Calculated properties

## R-3 Ba2BiSbO6(10-11) on F-43m AlP(110)
r2SCAN+rVV10 with HSE06 band edges results
valence band lineup (Ba2BiSbO6 measured from AlP): 0.32 eV

## WSeO6 in R-3
r²SCAN results
calculated band gap Eg: 1.77 eV

## BaCuS3 in P21, (100) surface, ending in Cu over 2 S
r2SCAN+rVV10 results
average surface stress (fxx + fyy)/2 (positive in tension): 0.3 N/m

## MnScGaS4 in Pnma, temperature: 300 K
r²SCAN results
median phonon MFP for thermal transport: 49 nm
median speed of heat-carrying phonons: 2.8 km/s
median τph (heat carriers): 17 ps

## NaBiW2O8 in I-4
HSE06 results
calculated min. direct gap: 4.74 eV
calculated SOC-corrected band gap: 3.64 eV
calculated smallest direct gap including spin–orbit coupling (SOC): 4.02 eV
experiment: NaBiW2O8 (alloy, I41/a): band gap 3.5 eV (300 K, optical transmission), band gap 3.6 eV (10 K, optical transmission)

## CaLa6Se8 in Fm-3m
r2SCAN+rVV10 results
interband contribution to ε2 at 0.5 eV: 1.2
interband contribution to ε2 at 0.75 eV: 0.62
interband contribution to ε2 at 1 eV: 1.5
interband contribution to ε2 at 1.25 eV: 3.6
interband contribution to ε2 at 1.5 eV: 1.4
interband contribution to ε2 at 2 eV: 1.6

## RbCuO2 in Cmcm
r²SCAN results
cV(298 K): 0.441 J/g·K

## FeCr2Te4 in C2/m
HSE06 results
calculated band gap Eg: 0.00 eV